Simulation summary

Lu5HfN6 [C2/m]
functional: PET-OMat-S (machine-learned potential)
volume: 13.0 Å³/atom

Cd3HgZn2Te6 [P3m1], at 0.5 GPa
functional: PET-OMat-S (machine-learned potential)
volume: 33.7 Å³/atom

SnPt2Se6 [C2/m], +1% uniaxial strain along [010]
functional: PET-MAD-S 1.6+D3(BJ) (machine-learned potential)
volume: 23.5 Å³/atom

Hf2ZrGe2 [P4/mbm]
functional: r2SCAN meta-GGA
volume: 19.0 Å³/atom

LiCa3AlAs2Se2 [P21/c]
functional: r²SCAN+rVV10
volume: 23.1 Å³/atom

Pb2TiO6 [Pbcn]
functional: r²SCAN+rVV10
volume: 12.4 Å³/atom

Na3Ba3P2Bi [P-62m], under 3 GPa pressure
functional: r2SCAN meta-GGA
volume: 28.5 Å³/atom

Fe2GeO5 [P-1]
functional: r²SCAN+U
volume: 11.1 Å³/atom

Mg5RhCu [Cmcm]
functional: r2SCAN meta-GGA
volume: 18.6 Å³/atom

Ga7N5P2 [I-4m2]
functional: GGA-PBEsol
volume: 13.5 Å³/atom

Ga2AlB2Sb5 [Cm]
functional: MACE-MPA-0 (machine-learned potential)
volume: 24.6 Å³/atom

Nb5Te4 [I4/m]
functional: r2SCAN meta-GGA
volume: 22.2 Å³/atom
experimental value: volume = 21.63 Å³/atom (diffraction)

BaMoS4 [I41/a]
functional: vdW-DF3-opt2
volume: 27.6 Å³/atom

NiAs-type TiTe
functional: GGA-PBEsol
volume: 20.4 Å³/atom
experimental value: volume = 20.34 Å³/atom (diffraction)

Cs2LiAgBr2Cl2 [Pmm2]
functional: PET-OMat-S (machine-learned potential)
volume: 33.9 Å³/atom

GaAl5P6 [P-4m2]
functional: r²SCAN+rVV10
volume: 20.3 Å³/atom

EuPdH3 [Pm-3m]
functional: r2SCAN meta-GGA
volume: 10.9 Å³/atom
experimental value: volume = 10.98 Å³/atom (diffraction)

Sc2NiGa3 [Cm]
functional: r2SCAN meta-GGA
volume: 16.7 Å³/atom

K2CdSnCl6 [R3]
functional: r²SCAN+rVV10
volume: 28.9 Å³/atom

orthorhombic SrCuO2
functional: r²SCAN+U
volume: 14.3 Å³/atom

MnIr3Zn2 [Cmmm]
functional: r2SCAN meta-GGA
volume: 13.5 Å³/atom

Ba2CaPbS4 [P2/m]
functional: DFT-LDA
volume: 27.1 Å³/atom

BaPtO3 [Cmcm]
functional: HSE06 hybrid DFT
volume: 13.5 Å³/atom

MoW7 [P4/mmm]
functional: PET-OMAD-S (machine-learned potential)
volume: 15.7 Å³/atom

HoNi4Cd [F-43m]
functional: r2SCAN meta-GGA
volume: 13.9 Å³/atom

HfZr2S3Te3 [Cm]
functional: r²SCAN+D3(BJ)
volume: 26.9 Å³/atom

Pd2Ag2Al [I4/mmm]
functional: PET-OMAD-S (machine-learned potential)
volume: 15.1 Å³/atom

NdMn6Ge6 [P6/mmm]
functional: r2SCAN meta-GGA
volume: 14.9 Å³/atom

CaAgZn2Al [Imm2]
functional: MACE-MPA-0 (machine-learned potential)
volume: 20.2 Å³/atom

K3La2Cd4As3Se4 [P-3m1]
functional: r2SCAN meta-GGA
volume: 29.5 Å³/atom

MoW5 [C2/m]
functional: PET-OMat-S (machine-learned potential)
volume: 16.1 Å³/atom

YNiSi [P4/nmm]
functional: r²SCAN+rVV10
volume: 17.5 Å³/atom